Simulation summary

Formula & Space group & Method & Remark & Result & lab value \\
\hline
tetragonal La$_2$YMgC & #123 & DFT-r2SCAN & - & energy above the convex hull 70 meV/atom; crystal binding energy relative to isolated atoms 4.43 eV per atom; DOS at E$_F$ 0.87 per eV per atom; unrenormalized Sommerfeld coefficient γ$_0$ 10.25 mJ/(mol K²); ρ 4.73 g/cm³ & - \\
tetragonal LaPdZn$_6$ & #123 & DFT-r2SCAN & - & energy above the convex hull 102 meV/atom; crystal binding energy relative to isolated atoms 2.43 eV per atom; DOS at E$_F$ 0.50 per eV per atom; unrenormalized Sommerfeld coefficient γ$_0$ 9.44 mJ/(mol K²); ρ 7.19 g/cm³ & - \\
orthorhombic La$_6$Au$_5$Ge & #71 & DFT-r2SCAN & - & energy above the convex hull 75 meV/atom; crystal binding energy relative to isolated atoms 4.56 eV per atom; DOS at E$_F$ 0.73 per eV per atom; unrenormalized Sommerfeld coefficient γ$_0$ 20.8 mJ/(mol K²); ρ 9.76 g/cm³; energy of formation including the spin-orbit interaction -0.853 eV per atom & - \\
orthorhombic Ba$_5$SrIn$_6$ & #71 & DFT-r2SCAN & - & energy above the convex hull 41 meV/atom; crystal binding energy relative to isolated atoms 2.73 eV per atom; DOS at E$_F$ 0.19 per eV per atom; unrenormalized Sommerfeld coefficient γ$_0$ 5.3 mJ/(mol K²); ρ 5.32 g/cm³ & - \\
tetragonal Sc$_7$Mg & #107 & DFT-r2SCAN & - & energy above the convex hull 79 meV/atom; crystal binding energy relative to isolated atoms 3.67 eV per atom; DOS at E$_F$ 0.96 per eV per atom; unrenormalized Sommerfeld coefficient γ$_0$ 18.16 mJ/(mol K²); ρ 2.82 g/cm³ & - \\
hexagonal La$_3$AgGa$_3$Ge$_2$ & #189 & DFT-r2SCAN & - & energy above the convex hull 141 meV/atom; crystal binding energy relative to isolated atoms 4.10 eV per atom; DOS at E$_F$ 0.49 per eV per atom; unrenormalized Sommerfeld coefficient γ$_0$ 10.35 mJ/(mol K²); ρ 6.96 g/cm³ & - \\
tetragonal CaMg$_{14}$Zr & #123 & DFT-r2SCAN & - & energy above the convex hull 45 meV/atom; crystal binding energy relative to isolated atoms 1.97 eV per atom; DOS at E$_F$ 0.49 per eV per atom; unrenormalized Sommerfeld coefficient γ$_0$ 18.6 mJ/(mol K²); ρ 2.10 g/cm³ & - \\
monoclinic Sr$_5$RhAg & #11 & DFT-r2SCAN & - & energy above the convex hull 68 meV/atom; crystal binding energy relative to isolated atoms 2.60 eV per atom; DOS at E$_F$ 0.53 per eV per atom; unrenormalized Sommerfeld coefficient γ$_0$ 8.82 mJ/(mol K²); ρ 3.90 g/cm³ & - \\
rhombohedral Mg$_4$ZnSn & #166 & DFT-r2SCAN & - & energy above the convex hull 95 meV/atom; crystal binding energy relative to isolated atoms 2.01 eV per atom; DOS at E$_F$ 0.37 per eV per atom; unrenormalized Sommerfeld coefficient γ$_0$ 5.28 mJ/(mol K²); ρ 3.24 g/cm³; energy of formation including the spin-orbit interaction -0.078 eV per atom & - \\
Tb12Re5C15 & P-62m & DFT-r2SCAN & 4f levels left out & energy above the convex hull 2 meV/atom; DOS at E$_F$ 0.26 per eV per atom; unrenormalized Sommerfeld coefficient γ$_0$ 19.8 mJ/(mol K²); ρ 9.80 g/cm³; energy of formation including the spin-orbit interaction -0.504 eV per atom & - \\
tetragonal Pd$_{14}$AgBi & #123 & DFT-r2SCAN & - & energy above the convex hull 9 meV/atom; crystal binding energy relative to isolated atoms 3.99 eV per atom; DOS at E$_F$ 1.19 per eV per atom; unrenormalized Sommerfeld coefficient γ$_0$ 45.0 mJ/(mol K²); ρ 12.05 g/cm³; energy of formation including the spin-orbit interaction -0.062 eV per atom & - \\
rock-salt SnAs & Fm-3m & DFT-r2SCAN & - & energy above the convex hull 29 meV/atom; crystal binding energy relative to isolated atoms 3.11 eV per atom; DOS at E$_F$ 0.31 per eV per atom; unrenormalized Sommerfeld coefficient γ$_0$ 1.44 mJ/(mol K²); ρ 6.77 g/cm³; energy of formation including the spin-orbit interaction -0.042 eV per atom & Sommerfeld coefficient = 2.66 mJ/(mol K²) (from 0.4 to 6 K, by thermal relaxation calorimetry, on a crystal) \\